First-principles data

- RbKCoO3 (space group P21/m, #11): r2SCAN+U magnetic moment 0.00 μB per atom
- Sr4RhZn3 (space group Pmm2, #25): DFT-r2SCAN lightness (L*) 80, a* value -2, CIELAB b* 5, chroma C* 6
- Hf2ZnC (space group P63/mmc, #194): DFT-r2SCAN volumetric mass density 11.08 g/cc, energy relative to competing phases 96 meV/atom, density of states at the Fermi energy 0.43 per eV per atom
- C8H10N2O2 (space group P21, #4): r2SCAN+rVV10 number of electrons in occupied 2p states per C atom 2.7, band center ε_2p − E_VBM of occupied C states -4.91 eV, number of electrons in occupied 1s states per H atom 0.6, band center ε_1s − E_VBM of occupied H states -5.98 eV, number of electrons in occupied 2p states per O atom 4.5, band center ε_2p − E_VBM of occupied O states -3.89 eV
- CaWO4 (space group P2/c, #13): PET-OMAD-S (machine-learned potential) atomic volume 12.7 Å3/atom; vs measured: CaWO4 (I41/a): volume = 13.04 Å³/atom (298 K, diffraction)
- Sr3Pd3Al8 (space group Immm, #71): DFT-r2SCAN ħω_p 3.50 eV, rms band velocity at the Fermi level 6.11 ×10⁵ m/s, ρ0λ product 25.6 ×10⁻¹⁶ Ω m², minimum plasma energy ħω_p 3.05 eV, largest principal plasma frequency 3.85 eV, ρλ along the most favorable axis 20.7 ×10⁻¹⁶ Ω m²
- Cs8Cd7FeIn8F48 (space group Cm, #8): DFT-r2SCAN atomic volume 17.9 Å3/atom
- Li3RaP2 (space group C2/m): r2SCAN shifted to the HSE06 gap calculated energy difference ΔE (absorption onset minus band gap) 0.62 eV, E_onset (direct absorption, α = 10/μm) 2.64 eV, coefficient of direct absorption for 589 nm light 6.1 per μm, ideal PCE at 0.5 μm absorber thickness (direct transitions only) 17.6 %
- GaZr4N3 (space group P63/mmc, #194): r2SCAN+rVV10 atomic volume 14.0 Å3/atom
- RbBe2PH2 (space group Cmcm, #63): DFT-r2SCAN formation energy relative to the convex hull 0.0 meV/atom, atomization energy per atom 3.17 eV/atom, volumetric mass density 2.33 g/cc
- ZrPd5Sn (space group P4/mmm, #123): DFT-r2SCAN DOS at the Fermi level 0.26 per eV per atom
- tetragonal TiAl (101) on a cubic BAs (110) substrate: r2SCAN+rVV10 with HSE06 band edges (remark: this method failed a lab check: a barrier's change between two metals on one substrate) Ec − EF at the interface 1.11 eV, EF − Ev at the interface 0.64 eV